| Compound | Symmetry | measured | Functional | Remark | Formation energy [eV per atom] |
|---|---|---|---|---|---|
| La2Mn6Rh7WO24 | P-1, triclinic | - | hybrid DFT (HSE06) | - | -1.70 |
| BaLaMn2O5 | P4/mmm | - | r2SCAN+U | - | -2.82 |
| CuGaAl4 | I41/amd | - | DFT (r2SCAN) | - | -0.09 |
| Li2Cu2IrO6 | C2/m, monoclinic | - | DFT (r2SCAN) | - | -1.13 |
| KIrTeSe | C2/m, monoclinic | - | DFT-PBEsol | - | -0.51 |
| Sr2ZrTiO6 | C2/m, monoclinic | - | MACE-MPA-0+D3(BJ) (machine-learned potential) | - | -3.43 |
| NbMo3 | P4_2/mmc, tetragonal | - | PET-MAD-S 1.6 (machine-learned potential) | - | 0.07 |
| Zr9C2N4 | P-3c1 | - | DFT (r2SCAN) | - | -1.29 |
| MgCd2ZnO4 | Imma | - | hybrid DFT (HSE06) | - | -1.52 |
| Sc6N5 | C2/m | - | r2SCAN+rVV10 | - | -2.07 |
| ScNbFe2 | Fm-3m, cubic | - | DFT (r2SCAN) | - | 0.05 |
| Ta2MoWSi2C6 | Cm, monoclinic | - | AM05 | doubtful: it includes the strain energy of another functional's geometry | 0.26 |
| CaHfSi2O7 | C2, monoclinic | - | DFT (r2SCAN) | - | -3.37 |
| RbPu(SO4)2 | P2/c, monoclinic | - | r2SCAN+U | - | -2.28 |
| AgHg2AlS4 | I-4 | - | r2SCAN+rVV10 | - | -0.54 |
| Ag4S3 | I41/amd | - | DFT-PBEsol | - | 0.06 |
| K3Al2As3 | P21/m | - | r2SCAN+rVV10 | - | -0.72 |
| VMo2Pd8 | C2/m, monoclinic | - | DFT (r2SCAN) | - | -0.12 |
| C14 zirconium dialuminide | P6_3/mmc, hexagonal | formation enthalpy = -162 kJ/mol (Knudsen effusion) | RPBE | - | -0.53 |
| half-Heusler LuPtBi | - | - | rev-vdW-DF2 | - | -0.96 |
| Y3AgGeS7 | P6_3, hexagonal | - | DFT (r2SCAN) | - | -1.62 |
| Au8Zn | Immm, orthorhombic | - | DFT (r2SCAN) | - | -0.06 |
| SrGa2Te4 | Cccm, orthorhombic | - | r2SCAN+rVV10 | - | -0.88 |
| CoSbS | Pbca | - | DFT (r2SCAN) | - | -0.37 |
| Sr2MnO3S | P4/nmm | - | DFT (r2SCAN) | - | -2.46 |
| MgHg2Zn3Te6 | Pmm2 | - | PET-OMat-S (machine-learned potential) | - | -0.42 |
| TlAgB2Br8 | R-3 | - | r2SCAN+rVV10 | - | -0.60 |
| Cs2SnSe3 | C2/m, monoclinic | - | r2SCAN+rVV10 | - | -1.11 |
| ScZr3Pt2 | Pmc2_1, orthorhombic | - | DFT (r2SCAN) | - | -0.91 |
| SrGeV2O8 | C2/m | - | BLYP | doubtful: it includes the strain energy of another functional's geometry | -2.46 |
| HfV2WN4 | Pmm2 | - | r2SCAN+rVV10 | doubtful: it includes the strain energy of another functional's geometry | -1.23 |
| NiGa2S4 (nickel thiogallate) | C2/m, monoclinic | - | r2SCAN+rVV10 | - | -0.81 |